YScRh2Te2 (P-4m2) was studied in DFT-PBEsol, where its mean atomic volume equals 21.2 Å^3/atom. CoNi2 (I4/mmm) ((001) in-plane biaxial strain of -1%) was studied in EAM (force field), where its mean atomic volume equals 11.7 Å^3/atom. zincblende aluminum nitride was studied in r2SCAN0, where its mean atomic volume equals 10.3 Å^3/atom. Experimentally, AlN (P63mc) has a volume of 10.43 Å³/atom (diffraction). Within r2SCAN+U+rVV10, Cs2CuFeBr6 (I4/mmm) is found to have a mean atomic volume of 28.9 Å^3/atom. Within DFT-r2SCAN, Sr3Al2P4 (C2/c) is found to have a mean atomic volume of 24.9 Å^3/atom. Within DFT-r2SCAN, MgLa2 (I4/mmm) (external pressure of 4.5 GPa) is found to have a mean atomic volume of 29.2 Å^3/atom. Mg2Sb2O7 (P-1) was studied in DFT-r2SCAN, where its mean atomic volume equals 11.3 Å^3/atom. Within DFT-r2SCAN, CoNiAgAl3 (P4mm) is found to have a mean atomic volume of 13.1 Å^3/atom. Within DFT-r2SCAN, CaAs2P (P-1) is found to have a mean atomic volume of 22.4 Å^3/atom. Within DFT-r2SCAN, Sr3Ge2O7 (I4/mmm) is found to have a mean atomic volume of 12.1 Å^3/atom. Within DFT-r2SCAN, NaMgAs (P4/nmm) is found to have a mean atomic volume of 22.9 Å^3/atom. When it is measured, the volume is 23.26 Å³/atom (diffraction). Within DFT-r2SCAN, LiCuIn2S4 (I-4) is found to have a mean atomic volume of 21.9 Å^3/atom. Within DFT-PBEsol, VAu (P4/mmm) is found to have a mean atomic volume of 14.9 Å^3/atom. Within PET-OMAD-S (machine-learned potential), BeHg2SSe2 (Imm2) is found to have a mean atomic volume of 23.1 Å^3/atom. LiTiPt2 (I4/mmm) was studied in DFT-r2SCAN, where its mean atomic volume equals 14.2 Å^3/atom. Within DFT-PBEsol, Hf2InN (P6_3/mmc) ((11-20) in-plane biaxial strain of +3%) is found to have a mean atomic volume of 17.1 Å^3/atom.